With r²SCAN+rVV10, we obtain for IrNb9S20 (space group P-1) (remark: metallic, and in good metals electrons carry most of the heat) a ratio of bulk modulus to shear modulus of 1.43, a speed of longitudinal sound waves of 4.16 km/s, a transverse sound velocity of 2.50 km/s, a mean sound velocity v$_m$ of 2.77 km/s, a Debye temp. of 305 K and a minimum lattice contribution to the thermal conductivity of 0.70 W/(m·K).
Calculations on Zr3Bi2Te (space group Cmcm) with r²SCAN (remark: metallic, and in good metals electrons carry most of the heat) yield a ratio of bulk modulus to shear modulus of 1.54, a speed of longitudinal sound waves of 4.33 km/s, a transverse sound velocity of 2.56 km/s, a mean sound velocity v$_m$ of 2.83 km/s, a Debye temp. of 289 K and a minimum lattice contribution to the thermal conductivity of 0.62 W/(m·K).
With r²SCAN, we obtain for Hg3AsS4Br (space group P63mc) a ratio of bulk modulus to shear modulus of 1.92, a speed of longitudinal sound waves of 2.66 km/s, a transverse sound velocity of 1.48 km/s, a mean sound velocity v$_m$ of 1.64 km/s, a Debye temp. of 165 K and a minimum lattice contribution to the thermal conductivity of 0.36 W/(m·K).
With r²SCAN+U, we obtain for CoFeGe2O6 (space group C2/c) a ratio of bulk modulus to shear modulus of 2.36, a speed of longitudinal sound waves of 6.34 km/s, a transverse sound velocity of 3.30 km/s, a mean sound velocity v$_m$ of 3.69 km/s, a Debye temp. of 491 K and a minimum lattice contribution to the thermal conductivity of 1.4 W/(m·K).
Calculations on Mo$_5$N$_6$ (space group P6$_3$/mcm, #193) with r²SCAN (remark: metallic, and in good metals electrons carry most of the heat) yield a ratio of bulk modulus to shear modulus of 1.47, a speed of longitudinal sound waves of 8.69 km/s, a transverse sound velocity of 5.19 km/s, a mean sound velocity v$_m$ of 5.75 km/s, a Debye temp. of 783 K and a minimum lattice contribution to the thermal conductivity of 2.2 W/(m·K).
With r²SCAN, we obtain for sodium tetrahydrogallate (space group Cmcm, #63) a ratio of bulk modulus to shear modulus of 1.80, a speed of longitudinal sound waves of 3.64 km/s, a transverse sound velocity of 2.06 km/s, a mean sound velocity v$_m$ of 2.29 km/s, a Debye temp. of 290 K and a minimum lattice contribution to the thermal conductivity of 0.78 W/(m·K).
Calculations on Ba$_2$CaSb$_2$ (space group Ibam, #72) with r²SCAN+rVV10 yield a ratio of bulk modulus to shear modulus of 2.36, a speed of longitudinal sound waves of 3.24 km/s, a transverse sound velocity of 1.69 km/s, a mean sound velocity v$_m$ of 1.89 km/s, a Debye temp. of 162 K and a minimum lattice contribution to the thermal conductivity of 0.31 W/(m·K).
With r²SCAN, we obtain for CrMnFeAl (space group R3m) (remark: metallic, and in good metals electrons carry most of the heat) a ratio of bulk modulus to shear modulus of 1.71, a speed of longitudinal sound waves of 5.49 km/s, a transverse sound velocity of 3.15 km/s, a mean sound velocity v$_m$ of 3.50 km/s, a Debye temp. of 444 K and a minimum lattice contribution to the thermal conductivity of 1.2 W/(m·K).
With r²SCAN, we obtain for SmPS (space group Pnma) a ratio of bulk modulus to shear modulus of 1.58, a speed of longitudinal sound waves of 5.25 km/s, a transverse sound velocity of 3.08 km/s, a mean sound velocity v$_m$ of 3.41 km/s, a Debye temp. of 367 K and a minimum lattice contribution to the thermal conductivity of 0.83 W/(m·K).
With r²SCAN, we obtain for CaGa$_2$Sc (space group P4/mmm, #123) (remark: metallic, and in good metals electrons carry most of the heat) a ratio of bulk modulus to shear modulus of 1.96, a speed of longitudinal sound waves of 4.69 km/s, a transverse sound velocity of 2.58 km/s, a mean sound velocity v$_m$ of 2.88 km/s, a Debye temp. of 309 K and a minimum lattice contribution to the thermal conductivity of 0.71 W/(m·K).
Calculations on silver indium telluride (space group R3m, #160) with r²SCAN+rVV10 (remark: metallic, and in good metals electrons carry most of the heat) yield a ratio of bulk modulus to shear modulus of 4.00, a speed of longitudinal sound waves of 3.08 km/s, a transverse sound velocity of 1.34 km/s, a mean sound velocity v$_m$ of 1.51 km/s, a Debye temp. of 139 K and a minimum lattice contribution to the thermal conductivity of 0.31 W/(m·K). Experiment gives AgInTe2 (I-42d) a longitudinal speed of sound of 3.12 km/s (at room temperature, by ultrasonic pulse-echo, on a polycrystal), a mean speed of sound of 1.691 km/s (polycrystal, 295 K, Debye average of ultrasonic pulse-echo speeds) and a Debye temperature of 156 K (calorimetric, low-temperature heat capacity). Experiment gives AgInTe2 (diamond-like, I-42d) a transverse speed of sound of 1.516 km/s (ceramic, ultrasonic resonance interference).
Calculations on La3InO6 (space group Cmc21) with r²SCAN yield a ratio of bulk modulus to shear modulus of 2.63, a speed of longitudinal sound waves of 5.33 km/s, a transverse sound velocity of 2.68 km/s, a mean sound velocity v$_m$ of 3.00 km/s, a Debye temp. of 351 K and a minimum lattice contribution to the thermal conductivity of 0.92 W/(m·K).
With r²SCAN+rVV10, we obtain for Ba$_2$GaNSn (space group P2$_1$/m, #11) a ratio of bulk modulus to shear modulus of 1.73, a speed of longitudinal sound waves of 3.71 km/s, a transverse sound velocity of 2.12 km/s, a mean sound velocity v$_m$ of 2.36 km/s, a Debye temp. of 228 K and a minimum lattice contribution to the thermal conductivity of 0.47 W/(m·K).
Calculations on LaCo3O6 (space group C2/m) with r²SCAN+U yield a ratio of bulk modulus to shear modulus of 2.01, a speed of longitudinal sound waves of 6.77 km/s, a transverse sound velocity of 3.70 km/s, a mean sound velocity v$_m$ of 4.13 km/s, a Debye temp. of 543 K and a minimum lattice contribution to the thermal conductivity of 1.5 W/(m·K).
With r²SCAN, we obtain for FePd5 (space group P-62m) (remark: metallic, and in good metals electrons carry most of the heat) a ratio of bulk modulus to shear modulus of 3.55, a speed of longitudinal sound waves of 4.78 km/s, a transverse sound velocity of 2.16 km/s, a mean sound velocity v$_m$ of 2.44 km/s, a Debye temp. of 297 K and a minimum lattice contribution to the thermal conductivity of 0.85 W/(m·K).
Calculations on InTiTe2 (space group P-3m1) with r²SCAN+rVV10 (remark: metallic, and in good metals electrons carry most of the heat) yield a ratio of bulk modulus to shear modulus of 2.08, a speed of longitudinal sound waves of 3.23 km/s, a transverse sound velocity of 1.75 km/s, a mean sound velocity v$_m$ of 1.95 km/s, a Debye temp. of 192 K and a minimum lattice contribution to the thermal conductivity of 0.41 W/(m·K).